Within r2SCAN meta-GGA, tetragonal La-Zn-Ga compound La3Zn2Ga in P4/mmm, tetragonal is found to have an energy of formation of -0.42 eV per atom.
Ti54Ni46 amorphous alloy was studied in r2SCAN meta-GGA (remark: a learned potential made the glass), where its density equals 6.347 g/cm³, its mean coordination equals 12.363, its mean bond length equals 2.700 Å and its formation energy equals -0.267 eV/atom.
Within RPBE, the (10-10) surface of Nb2AlC MAX phase in P63/mmc is found to have an adsorption energy of H by RPBE of -0.528 eV.
triclinic C9H12CuN2O7 in P-1, triclinic was studied in r²SCAN+rVV10 shifted to the HSE06 gap, where its onset of direct absorption at 1 per μm equals 4.23 eV, its theoretical onset above band gap equals 0.03 eV, its onset of direct absorption at 10 per μm equals 5.69 eV, its direct absorption at 589 nm equals 0.00 per μm and its efficiency of an ideal solar cell 0.5 μm thick by direct absorption equals 0.0 %.
Within r2SCAN meta-GGA, Ba2PdGe3 in P6/mmm is found to have a density of 6.10 g/cm³, an energy above competing phases of -14 meV/atom, a cohesive energy of 4.04 eV/atom and a states at Fermi level of 0.52 per eV per atom.
Within r2SCAN meta-GGA, orthorhombic Zr-Pt-Zn compound ZrPtZn2 in Cmcm, orthorhombic is found to have a field gradient Vzz (Zr) of 7.21 ×10²¹ V/m², a field gradient's asymmetry (Zr) of 0.56, a quadrupole coupling size (Zr) of 30.7 MHz, a highest NQR line (Zr) of 8.73 MHz, a field gradient Vzz (Zn) of 2.82 ×10²¹ V/m² and a field gradient's asymmetry (Zn) of 0.73.
Within r2SCAN meta-GGA, orthorhombic barium tantalum nitride (Ba2TaN3) in Cmcm, orthorhombic is found to have a shear modulus of 29.0 GPa, a Young's modulus of 77.5 GPa, a Poisson ratio of 0.33, a density of 6.52 g/cm³, a hydrostatic bulk modulus of 77.9 GPa and a universal anisotropy index of 1.0.
K2MnHfSe4 in P2/m was studied in r²SCAN+rVV10, where its nearest neighbours (Hf–Se) equals 2.68 Å, its nearest neighbours (Mn–Se) equals 2.71 Å and its nearest neighbours (K–Se) equals 3.17 Å.
In the lab, MgZn2O3 (alloy, P63mc) shows a band gap of 3.99 eV (film, optical transmission). MgZn2O3 in Immm was studied in HSE06 hybrid DFT, where its theoretical band gap equals 3.53 eV.
Within r2SCAN meta-GGA, YAg4Ga2 in Cmmm is found to have an absorption of a small sphere in water (400 to 700 nm) of 29 μm²/μm³ and an absorption of a small sphere in water (700 to 1350 nm) of 4.4 μm²/μm³.
Within r²SCAN+rVV10, a-Ge8Se92 (remark: a learned potential made the glass) is found to have a density of 4.19 g/cm³.
Within r²SCAN+rVV10 with HSE06 band edges, phosphorus replacing sulfur in rhombohedral cesium thulium sulfide (CsTmS2) in R-3m, rhombohedral is found to have a zero phonon line (electron capture at charge 0) of 1.67 eV, a relaxation energy (electron capture at charge 0) of 0.52 eV, a mean phonon energy (electron capture at charge 0) of 23 meV, a lower bound on the Huang Rhys factor (electron capture at charge 0) of 22.7, a classical barrier to nonradiative capture (electron capture at charge 0) of 0.63 eV and an emission peak if radiative (electron capture at charge 0) of 1.15 eV.
monoclinic barium bismuth phosphide (Ba6BiP3) in P2_1/m, monoclinic was studied in r²SCAN+SOC (remark: The undoped crystal's own electrons and holes change the coefficient by 10 μV/K or more up to 10¹⁸ per cm³ at 600 K and up to 10¹⁹ at 900 K, and the second set's often at heavier doping and lower temperature too. Those values hang on the gap, and on giving electrons and holes the same relaxation time. r2SCAN usually makes a gap too narrow. HSE06 gives these bands a gap of 0.78 eV), where its undoped Seebeck coefficient with scattering by density of states (300 K) equals -293 μV/K, its undoped Seebeck coefficient with scattering by density of states (600 K) equals 100 μV/K and its undoped Seebeck coefficient with scattering by density of states (900 K) equals 178 μV/K.
Within r2SCAN meta-GGA, tetragonal barium ruthenium silicide (BaRu2Si2) in I4/mmm, tetragonal is found to have a states at the Fermi level per eV per atom of its element (Ba 5d) of 0.31, a states at the Fermi level per eV per atom of its element (Ru 4d) of 0.41 and a states at the Fermi level per eV per atom of its element (Si 3p) of 0.19.
Within HSE06 hybrid DFT, rhombohedral ordered Mg0.5Zn0.5TiO3 in R3, rhombohedral (temperature: 300) is found to have a lattice thermal conductivity in its best direction at 300 K by the Boltzmann equation in HSE06 of 6.17 W/(m K), a mean lattice thermal conductivity with one isotope of each element at 300 K by the Boltzmann equation in HSE06 of 5.92 W/(m K), a share of the heat-carrying phonons' scattering that is by four-phonon collisions at 300 K by the Boltzmann equation in HSE06 of 11.3 %, a free path beyond which half of the heat is carried at 300 K by the Boltzmann equation in HSE06 of 40.2 nm, a lattice thermal conductivity along a at 300 K by the Boltzmann equation in HSE06 of 6.17 W/(m K) and a lattice thermal conductivity along b at 300 K by the Boltzmann equation in HSE06 of 6.17 W/(m K).
Within r2SCAN meta-GGA, monoclinic Ti-Rh-Pd compound Ti4Rh3Pd2 in C2/m, monoclinic is found to have an energy of formation of -0.66 eV per atom.